DFT results

[PET-MAD-S 1.6 (machine-learned potential)] S2Sc2Se (Immm) (remark: without LO-TO splitting): top zone-centre optical mode = 321 cm^-1
[r2SCAN+rVV10 with HSE06 band edges] cubic Ca(100)/orthorhombic InVO4(011) (remark: this method failed a lab check: a barrier's change between two metals on one substrate): Schottky barrier to the conduction band = 0.488 eV, Schottky barrier to the valence band = 4.16 eV
[MS-B86bl] Cu3GaMg4 (P4/mmm): density of states N(E) averaged over approximately EF ± 0.2 eV = 0.293 states/eV per atom
[r2SCAN] AgH2InP2Sr2 (Pmna): calculated density = 4.88 g/cm³, energy of cohesion = 3.20 eV/atom
[r2SCAN0] Ge4O9Rb2 (P6_3/m): mean atomic volume = 14.0 Å³ per atom [measured: Ge4O9Rb2 (P-3c1): volume 13.85 Å³/atom (diffraction)]
[r2SCAN] (001) LaPPd2Sb surface (P4/nmm), terminated by 2 Pd, with Sb beneath and, on the other side, Sb-terminated, with La beneath: average surface energy = 1.20 J m-2, tensile surface stress averaged over both faces and all in-plane directions = 0.6 N/m
[vdW-DF3-opt1] Ba2Se3Sr4Te3 (C2/m): mean atomic volume = 34.9 Å³ per atom
[r2SCAN] C2N2OSc6 (C2/m): real part of the dielectric function at 633 nm = 6.5, ε2 at 633 nm = 8.9
[r2SCAN] Pt5Sc4Ti (P4/mmm): bandwidth of hyperbolic dispersion = 0.00 eV, average interband ε₂ between 800 and 2500 nm = 29
[r2SCAN] beta-dichromium nitride: lowest Γ-point phonon frequency excluding acoustic modes (imaginary reported as negative) = 166.4 cm^-1
[r2SCAN+U] KEuPS4 (Pnma): mean local plus induced spin moment per Eu atom = 6.98 Bohr magnetons
[r2SCAN+SOC] monoclinic barium bismuthate (C2/m) (remark: The undoped crystal's own electrons and holes change the coefficient by 10 μV/K or more up to 10¹⁸ per cm³ at 300 K, up to 10²⁰ at 600 K and up to 10²⁰ at 900 K, and the second set's often at heavier doping and lower temperature too. Those values, of which some even have their sign reversed, hang on the gap, and on giving electrons and holes the same relaxation time. r2SCAN usually makes a gap too narrow. HSE06 gives these bands a gap of 0.59 eV): thermopower S (undoped, best-conducting direction, 300 K) = -140 μV/K, thermopower S (undoped, best-conducting direction, 600 K) = -76 μV/K, thermopower S (undoped, best-conducting direction, 900 K) = -63 μV/K, thermopower S at 300 K (undoped, direction of second-highest electrical conductivity) = 61 μV/K, thermopower S at 600 K (undoped, direction of second-highest electrical conductivity) = 24 μV/K, thermopower S at 900 K (undoped, direction of second-highest electrical conductivity) = -6 μV/K